Calculated properties

* Co2NiP (space group I-4): r²SCAN formation energy per atom -0.31 eV per atom
* ScMgNaTeSe2 (space group R3m, #160): r²SCAN formation energy per atom -1.55 eV per atom
* ZrPdSb (space group Pnma): r²SCAN formation energy per atom -0.80 eV per atom
* C6HN2OS4 (space group Fdd2, #43): r2SCAN+rVV10 formation energy per atom 0.13 eV per atom
* Cr2Sc4Mn3O12 (space group I41/amd, #141): r²SCAN formation energy per atom -2.96 eV per atom
* U2Co3O8 (space group Pnnm, #58): r2SCAN+U formation energy per atom -2.44 eV per atom
* BiNiMg4 (space group Immm, #71): r²SCAN formation energy per atom -0.14 eV per atom
* Li2BeTiO4 (space group I-4): r²SCAN formation energy per atom -2.82 eV per atom
* ReFeF7 (space group P-1, #2): r2SCAN+U+rVV10 formation energy per atom -2.42 eV per atom
* Al2CdO4 (space group R-3, #148): r2SCAN0 formation energy per atom -2.77 eV per atom [experiment: Al2CdO4 (phase not stated): formation enthalpy -1919 kJ/mol (298 K)]
* TiHfO4 (space group P-1, #2): r²SCAN formation energy per atom -3.55 eV per atom [experiment: TiHfO4 (orthorhombic alpha-PbO2 type, disordered, Pbcn): formation enthalpy -2034 kJ/mol (powder, 298 K, oxide-melt solution calorimetry with tabulated oxide enthalpies)]
* ZnCd2Mg2S5 (space group R3m, #160): r²SCAN formation energy per atom -1.07 eV per atom
* BaK2Br6 (space group P-1, #2): r2SCAN+rVV10 formation energy per atom -1.71 eV per atom
* Ir5Ni2La12 (space group C2/m, #12): r²SCAN formation energy per atom -0.56 eV per atom
* Bi5Sn3Tb (space group P2/m, #10), spin-restricted: r2SCAN+rVV10 formation energy per atom -0.21 eV per atom
* NbMnRh2 (space group P4/mmm): r²SCAN formation energy per atom -0.47 eV per atom
* Rh2PtZn3 (space group P4/mmm): r²SCAN formation energy per atom -0.52 eV per atom
* Ca4Sr2Ba2Si3Ge (space group I4mm, #107): BLYP (remark: doubtful: it includes the strain energy of another functional's geometry) formation energy per atom -0.52 eV per atom
* Sc2P3N7 (space group P-421m, #113): r²SCAN formation energy per atom -1.22 eV per atom
* Zn3NiSr3 (space group C2/m, #12): r²SCAN formation energy per atom -0.17 eV per atom
* Nb2Ti3CN4 (space group C2/m, #12): SCAN (remark: doubtful: it includes the strain energy of another functional's geometry) formation energy per atom -1.53 eV per atom
* Ga5Sc4Y (space group P4/mmm, #123): r²SCAN formation energy per atom -0.63 eV per atom
* Hg3Pb3S2Te4 (space group P3m1, #156): LAK (remark: doubtful: it includes the strain energy of another functional's geometry) formation energy per atom -0.19 eV per atom
* CuPt4PdFe2 (space group P4mm, #99): r²SCAN formation energy per atom -0.24 eV per atom